DFT results

PET-MAD-S 1.6 (machine-learned potential) run on Ca2BN2H (R-3m) finished: cell volume per atom = 16 Å³/atom [experiment: Ca2BN2H (Pnma): volume = 14.04 Å³/atom (diffraction)]
r²SCAN run on ZrRh2Zn (#123) finished: d_NN(Rh–Zn) = 2.72 Å, d_NN(Zr–Rh) = 2.72 Å
r²SCAN run on mullite-type PbAlO(BO3) finished: calculated density = 6.32 g/cm^3, ΔE vs. competing phases = -29 meV/atom, E_coh = 5.96 eV per atom
r²SCAN run on TaFeSi (#63) finished: absolute local spin moment on Fe including SOC = 1.78 Bohr magnetons
r²SCAN run on Hf2ZnB2 (#65) finished: electric field gradient V_zz at Hf = -8.20 ×10²¹ V/m², hafnium electric field gradient (EFG) asymmetry parameter = 0.37, Hf quadrupolar coupling constant C_Q (absolute value) = 668 MHz, highest NQR transition frequency for Hf = 141 MHz, electric field gradient V_zz at Zn = 1.86 ×10²¹ V/m², zinc electric field gradient (EFG) asymmetry parameter = 0.24
r²SCAN run on NiPt3 (#123), neutral platinum vacancy, 1b lattice site, (x, y, z) = (0, 0, 0.5), Pt-rich chemical potential limit finished: ΔE_f without atomic relaxation = 1.25 eV, net moment change = -0.1 Bohr magnetons
PBEsol+SOC run on Zr3CuZn2 (#99) (remark: doubtful: it includes the strain energy of another functional's geometry) finished: E_form = -0.2 eV per atom
r²SCAN run on LaSc(BO3)2 (#148) finished: elastic constant C11 = 276 GPa, elastic constant C12 = 120 GPa, elastic constant C13 = 105 GPa, elastic constant C33 = 154 GPa, elastic constant C44 = 46.8 GPa, elastic constant C14 = 22.9 GPa
r²SCAN run on MnAl3 (10-11) surface (#187) finished: surface energy γ = 1.3 J/m^2
r²SCAN run on CsAg2AsO4 (#121) finished: energy separation between the two highest valence bands = 0.55 eV
HSE run on BaCu2HfS4 (#23) finished: high-frequency dielectric constant ε_∞ = 5.36, refractive index = 2.32, linear birefringence = 0.105, reflectivity below the band gap = 0.158, α_e = 27.2 Å³ per formula unit
r²SCAN+U run on BiCrWO6 (P42nm) finished: incompressibility = 182 GPa
r²SCAN run on La3Co2Ga4 (#12) finished: Drude plasma frequency = 1.97 eV, rms band velocity at the Fermi level = 2.25 ×10⁵ m/s, ρλ = 30.9 ×10⁻¹⁶ Ω m², ħω_p,min = 1.82 eV, largest principal value of ω_p = 2.10 eV, electrical resistivity times electron mean free path (ρ·λ) for transport along the best axis = 26.6 ×10⁻¹⁶ Ω m²
r²SCAN+U, quasi-harmonic to first order run on BaCu2O4 (#12) finished: orientation-averaged CLTE at 300 K calculated with r²SCAN+U = 11.6 ppm/K, Grüneisen γ (r²SCAN+U, 300 K) = 0.91, isochoric thermal pressure coefficient γ_V at 300 K from r2SCAN with a Hubbard U correction = 1.84 MPa/K, lattice thermal expansion coefficient d(ln a)/dT at T = 300 K (r²SCAN+U) = 20.1 ppm/K, coefficient of linear thermal expansion in the b direction at 300 K calculated with r2SCAN+U = 0.5 ppm/K, axial thermal expansivity d(ln c)/dT at 300 K from r2SCAN+U = 15.5 ppm/K
GGA-PBEsol run on BaTaNbO6 (Cm), +0.75% uniaxial strain along [001] finished: ε_s = 16
r²SCAN+U+rVV10 run on Bi2CuO4 (#130) finished: shear modulus = 29 GPa, Young's modulus = 76 GPa
AM05 run on Cs3LiMoWO8 (#156) finished: cell volume per atom = 20 Å³/atom
HSE run on PuBr2Cl2 (#65) finished: calculated VBM–CBM gap = 2.1 eV
HSE run on ZnGa2S2TeSe (#1) finished: lattice parameter a = 5.578 Å, lattice parameter b = 5.601 Å, cell length c = 6.591 Å, calculated density = 4.620 g/cm^3, average nearest-neighbor distance = 2.370 Å
r²SCAN+rVV10 run on GeS (#216) finished: cell volume per atom = 27 Å³/atom [experiment: GeS (Pnma): volume = 20.54 Å³/atom (diffraction)]
r²SCAN+rVV10 run on Bi(0001) on Pt2Si(100) (ThH2 structure) finished: W_sep = 1.22 J/m^2, W_adh (upper limit 2 × metal surface energy) = 0.62 J/m^2, contact angle = 0 degrees, metal–substrate distance = 2.59 Å
r²SCAN+U+rVV10 run on KAgCoCl5 (#15) finished: energy above the convex hull = 50 meV/atom, calculated density = 3.08 g/cm^3
r²SCAN+rVV10 run on C11H8FN3O (#7) finished: effective mass of electrons = 7.80 m_e
r²SCAN+rVV10 run on SiH3BrClF (#62) finished: cell volume per atom = 18 Å³/atom